Computed values

When double perovskite Rb2NaInF6 is calculated with HSE, the calculated least direct gap is 7.80 eV and the calculated band gap with spin-orbit coupling is 7.77 eV.
We ran HSE on monoclinic O4 Si1 Sr2 (C2/c) and found that its calculated least direct gap is 5.81 eV.
We ran HSE on AgAuC4S4O12F12 (C2/c) and found that its calculated least direct gap is 2.04 eV, its calculated band gap with spin-orbit coupling is 2.01 eV and its calculated least direct gap with spin-orbit coupling is 2.04 eV.
When monoclinic B1 Cr1 F5 (C2/c) is calculated with r²SCAN+U, the calculated least direct gap is 2.17 eV.
When tetragonal Br2 Ca2 Mg1 O2 (I4/mmm) is calculated with r²SCAN+rVV10, the calculated least direct gap is 4.82 eV.
We ran HSE on AcMnO4 (I41/amd) and found that its calculated least direct gap is 3.13 eV and its calculated band gap with spin-orbit coupling is 2.99 eV.
When NiV2O6 (P42/mnm) is calculated with HSE, the calculated least direct gap is 1.54 eV.
When monoclinic F5 Pb1 W1 (C2/c) is calculated with HSE, the calculated least direct gap is 2.66 eV.
When trigonal O6 Ru2 Sr1 (P-31m) is calculated with GW (G₀W₀@r²SCAN), the calculated least direct gap is 1.75 eV, the quasiparticle weight at valence top is 0.69 and the quasiparticle weight at conduction bottom is 0.68. As measured, it has a band gap of 0.4 eV (single crystal, 10 K, Ru L3 RIXS).
When orthorhombic K1 Na2 Np1 O4 (Fmmm) is calculated with HSE, the calculated least direct gap is 3.32 eV.
We ran r²SCAN+rVV10 on RbCeSe2 (R-3m) and found that its calculated least direct gap is 0.99 eV.
When triclinic Au1 Ge12 P3 Si16 (P1) is calculated with HSE, the calculated least direct gap is 0.64 eV, the calculated band gap with spin-orbit coupling is 0.43 eV and the calculated least direct gap with spin-orbit coupling is 0.60 eV.
We ran HSE on tetragonal Cd1 Rb2 Si1 Te4 (I-42m) and found that its calculated least direct gap is 2.02 eV, its calculated band gap with spin-orbit coupling is 1.60 eV and its calculated least direct gap with spin-orbit coupling is 1.95 eV.
We ran HSE on monoclinic Cu3 F12 K2 Rh1 (C2) and found that its calculated least direct gap is 1.63 eV.
We ran HSE on monoclinic Ho2 Li3 Pm1 Te6 (C2/m) (remark: 4f levels left out) and found that its calculated least direct gap is 2.18 eV, its calculated band gap with spin-orbit coupling is 1.20 eV and its calculated least direct gap with spin-orbit coupling is 2.06 eV.
We ran HSE on cubic Br6 Cu1 Rh1 Tl2 (Fm-3m) and found that its calculated least direct gap is 1.40 eV, its calculated band gap with spin-orbit coupling is 0.96 eV and its calculated least direct gap with spin-orbit coupling is 1.29 eV.
We ran r²SCAN+rVV10, corrected for spin-orbit coupling on yellow-phase CsSnI3 (Pnma) and found that its calculated least direct gap is 2.20 eV.
When C14H32Br6P2Se (P-1) is calculated with HSE, the calculated least direct gap is 3.18 eV and the calculated band gap with spin-orbit coupling is 3.10 eV.
We ran HSE on tetragonal Np1 P4 S12 (I41/a) and found that its calculated least direct gap is 2.28 eV.
When monoclinic H5 I1 Rb6 (C2/m) is calculated with HSE, the calculated least direct gap is 4.52 eV, the calculated band gap with spin-orbit coupling is 4.48 eV and the calculated least direct gap with spin-orbit coupling is 4.52 eV.
We ran HSE on monoclinic Cr1 O6 P2 (C2/c) and found that its calculated least direct gap is 4.22 eV.
When monoclinic As2 Ba6 P1 Sb1 (P21/c) is calculated with HSE, the calculated least direct gap is 1.36 eV, the calculated band gap with spin-orbit coupling is 1.31 eV and the calculated least direct gap with spin-orbit coupling is 1.33 eV.
We ran HSE on orthorhombic Ca1 O5 Ti2 (Pmmn) and found that its calculated least direct gap is 4.83 eV and its calculated band gap with spin-orbit coupling is 4.83 eV.
When tetragonal Cd2 Ge1 Te4 (I-4) is calculated with HSE, the calculated least direct gap is 1.29 eV and the calculated band gap with spin-orbit coupling is 1.00 eV.
We ran r²SCAN on RbPdInF6 (C2) and found that its calculated least direct gap is 1.66 eV.
We ran r²SCAN+rVV10 on monoclinic Cs1 P2 S7 Sc1 (C2) and found that its calculated least direct gap is 2.32 eV.
We ran HSE on monoclinic As1 Ir1 P1 (P21/c) and found that its calculated least direct gap is 1.62 eV, its calculated band gap with spin-orbit coupling is 0.85 eV and its calculated least direct gap with spin-orbit coupling is 1.61 eV.
We ran HSE on triclinic Mn3 Nb1 Ni2 O24 P6 (P1) and found that its calculated least direct gap is 2.67 eV.
We ran HSE on wurtzite AlAs (P63mc) and found that its calculated least direct gap is 2.53 eV and its calculated band gap with spin-orbit coupling is 2.29 eV. Experimentally, AlAs (cubic, F-43m) has a band gap of 2.16 eV (indirect). Experimentally, AlAs (zincblende, F-43m) has a smallest direct gap of 3.03 eV (300 K, excitonic gap, high impurity content, photoluminescence).
We ran HSE on trigonal As2 Li1 Pa1 Pd2 (P-3m1) and found that its calculated least direct gap is 0.98 eV, its calculated band gap with spin-orbit coupling is 0.59 eV and its calculated least direct gap with spin-orbit coupling is 0.84 eV.
When orthorhombic Hg1 I1 Li1 (Cmcm) is calculated with HSE, the calculated least direct gap is 1.75 eV, the calculated band gap with spin-orbit coupling is 1.70 eV and the calculated least direct gap with spin-orbit coupling is 1.70 eV.
We ran HSE on Rb2WBr5Cl (Fmm2) and found that its calculated least direct gap is 1.19 eV.